Computed values

TiSb2Rh9 (P-3m1); r2SCAN+SOC; density of states within about 0.4 eV of the Fermi level: 0.675 states/eV per atom
Sc4GeTeSe2 (P2/m); DFT (PBEsol); density of states within about 0.4 eV of the Fermi level: 0.418 states/eV per atom
SrCa₂ZnN (P4/mmm), neutral Zn vacancy, supercell of 30 atoms; r2SCAN+SOC; density of states within about 0.4 eV of the Fermi level: 0.653 states/eV per atom
Cu3Au-type PdCu₃, Sc replacing Pd, sublattice concentration 1/8; DFT (PBEsol); density of states within about 0.4 eV of the Fermi level: 0.373 states/eV per atom
Y4AuGaO (P21/m); HSEsol; density of states within about 0.4 eV of the Fermi level: 0.222 states/eV per atom
LiAgCu₄Ga₂S₈ (Amm2), -1% biaxial strain parallel to (010); DFT (PBEsol); density of states within about 0.4 eV of the Fermi level: 0.613 states/eV per atom; energy relative to the unstrained cell: 1.104 meV/atom; mean in-plane stress, positive in tension: -0.965 GPa
Ca₅Al₄ (C2/m), Si replacing Al (next to 1 Al), sublattice concentration 1/16; DFT (LDA); density of states within about 0.4 eV of the Fermi level: 0.730 states/eV per atom
GeSi6C (Amm2), P substituting for Si (next to 1 C), 1 in 24; DFT (r2SCAN); density of states within about 0.4 eV of the Fermi level: 0.114 states/eV per atom
Rh₃Cu₆InSn₂ (C2/m), shear strain of +4.5% between the [010] and [100] directions; optB88-vdW; density of states within about 0.4 eV of the Fermi level: 0.377 states/eV per atom
Ca₈SnGeP₂ (I4/mmm), at 3 GPa; MS-PBEl; density of states within about 0.4 eV of the Fermi level: 0.352 states/eV per atom
ScPdAuAg (I-4m2), neutral Ag vacancy, supercell of 32 atoms; r2SCAN+SOC; density of states within about 0.4 eV of the Fermi level: 0.421 states/eV per atom
NbSi₂C₃ (P6₃mc); MS-PBEl; density of states within about 0.4 eV of the Fermi level: 0.314 states/eV per atom
HfZr₄Zn₅ (P4/mmm); BEEF-vdW; density of states within about 0.4 eV of the Fermi level: 0.518 states/eV per atom
MgZnIn (F-43m); HSE12s; density of states within about 0.4 eV of the Fermi level: 0.327 states/eV per atom
Hf3Ti2Pt3 (P63/mcm), neutral Hf vacancy, 32-atom cell; DFT (PBEsol); density of states within about 0.4 eV of the Fermi level: 0.977 states/eV per atom
CrPt₃ (P6₃/mmc); TM; density of states within about 0.4 eV of the Fermi level: 1.313 states/eV per atom; spin polarisation near the Fermi level: 51.50 %; largest spin moment on one atom: 2.645 μB [observed: CrPt3 (Pm-3m): ordered moment 2.88 μB (for Cr, polarized neutron diffraction)]
Pt₃Pb₃Se₅Te (P3m1); DFT (PBEsol); density of states within about 0.4 eV of the Fermi level: 0.460 states/eV per atom
NiAgIn₄ (P4/mmm), neutral Ni on the In site, supercell of 24 atoms; DFT (PBEsol); density of states within about 0.4 eV of the Fermi level: 0.480 states/eV per atom
MgIrZn (C2/m); hybrid DFT (HSE06); density of states within about 0.4 eV of the Fermi level: 0.401 states/eV per atom
Sc₃LaAl₈ (P3m1); DFT (PBEsol); density of states within about 0.4 eV of the Fermi level: 0.613 states/eV per atom; shear modulus (Hill average): 59.47 GPa; Young's modulus (Hill average): 144.1 GPa; elastic constant C11: 169.9 GPa; elastic constant C12: 45.42 GPa; elastic constant C13: 45.81 GPa
Pt₁₀SiGe (P-1); r2SCAN+SOC (remark: doubtful: the cells may differ in a second way, such as a distortion that only some of them made, so their differences needn't come from the stated change); density of states within about 0.4 eV of the Fermi level: 0.741 states/eV per atom
Cr2GaC MAX phase (P63/mmc), Zr substituting for Ga, 1 in 8; AM05; density of states within about 0.4 eV of the Fermi level: 0.845 states/eV per atom
NiZnGa (P4₂/mmc); DFT (r2SCAN); density of states within about 0.4 eV of the Fermi level: 0.358 states/eV per atom
Ba₆InGaO₁₀ (I-42m), -1.5% biaxial strain parallel to (001); hybrid DFT (HSE06); density of states within about 0.4 eV of the Fermi level: 0.757 states/eV per atom; energy relative to the unstrained cell: 2.612 meV/atom; mean in-plane stress, positive in tension: -1.671 GPa